{"compound": "La5SbSe4", "space_group": "Immm", "method": "r2SCAN+rVV10", "K_0 [GPa]": 71}
{"compound": "Sc4CSe3", "space_group": "I4/mmm", "method": "DFT-r2SCAN", "K_0 [GPa]": 91}
{"compound": "RuCoNi2Al6", "space_group": "P3m1", "method": "DFT-r2SCAN", "K_0 [GPa]": 148}
{"compound": "stannite Ag2CdGeSe4", "method": "r2SCAN+rVV10", "K_0 [GPa]": 55}
{"compound": "ruthenium oxide (Ru2O5)", "space_group": "C2/m", "method": "DFT-r2SCAN", "K_0 [GPa]": 125}
{"compound": "MgIr8", "space_group": "I4/mmm", "method": "DFT-r2SCAN", "K_0 [GPa]": 307}
{"compound": "intermetallic LaPdCd2", "space_group": "Cmcm", "method": "DFT-r2SCAN", "K_0 [GPa]": 75}
{"compound": "silver scandium indium sulfide (Ag2ScInS4)", "space_group": "I-4", "system": "(1+1) SL", "method": "PET-MAD-S 1.6 (machine-learned potential)", "K_0 [GPa]": 54}
{"compound": "intermetallic VWNbRu", "space_group": "F-43m", "method": "PET-OMAD-S (machine-learned potential)", "K_0 [GPa]": 238}
{"compound": "TiWS2Se2", "space_group": "P-3m1", "method": "rev-vdW-DF2", "K_0 [GPa]": 50}
{"compound": "nickel platinum hafnium oxide (NiPtHfO6)", "space_group": "P4_2nm", "method": "r2SCAN+U", "K_0 [GPa]": 170}
{"compound": "In3Ge(PF6)3ClF", "space_group": "P1", "method": "DFT-r2SCAN", "K_0 [GPa]": 10}
{"compound": "KPO2F2", "space_group": "Pnma", "method": "DFT-r2SCAN", "K_0 [GPa]": 20}
{"compound": "Tl2CuAsO4", "space_group": "P2_1", "method": "DFT-r2SCAN", "K_0 [GPa]": 21}
{"compound": "C10H8Cl2N2S2Sn", "space_group": "C2/c", "method": "r2SCAN+rVV10", "K_0 [GPa]": 11}
{"compound": "C12H10N2S2Sn", "space_group": "P-1", "method": "r2SCAN+rVV10", "K_0 [GPa]": 12}
{"compound": "tin mercury sulfide (SnHgS2)", "space_group": "R-3m", "method": "PET-OMAD-S (machine-learned potential)", "K_0 [GPa]": 25}
{"compound": "barium strontium tin oxide (Ba3SrSn4O12)", "space_group": "Pmmm", "method": "DFT-r2SCAN", "K_0 [GPa]": 161}
{"compound": "titanium zinc oxide (Ti4Zn2O)", "space_group": "Fd-3m", "method": "DFT-r2SCAN", "K_0 [GPa]": 151}
{"compound": "Fe3CrC2O4F12", "space_group": "Cm", "method": "r2SCAN+rVV10", "K_0 [GPa]": 73}
{"compound": "Ti2Ta2SeS", "space_group": "Imma", "method": "HSE06+D3(BJ)", "K_0 [GPa]": 120}
{"compound": "ruthenium copper silicide (Ru3CuSi2)", "space_group": "P4/mmm", "method": "PET-MAD-S 1.6 (machine-learned potential)", "K_0 [GPa]": 219}
{"compound": "zirconium vanadium sulfide (ZrV2S)", "space_group": "Cmcm", "system": "lattice parameters set to ZrTi2S values", "method": "DFT-r2SCAN", "K_0 [GPa]": 107}
{"compound": "CsCl-type iron monosilicide", "system": "P = 6 GPa", "method": "DFT-r2SCAN", "K_0 [GPa]": 298, "measured": "FeSi (Pm-3m): bulk modulus = 225 GPa (powder, experimental equation of state to 67 GPa)"}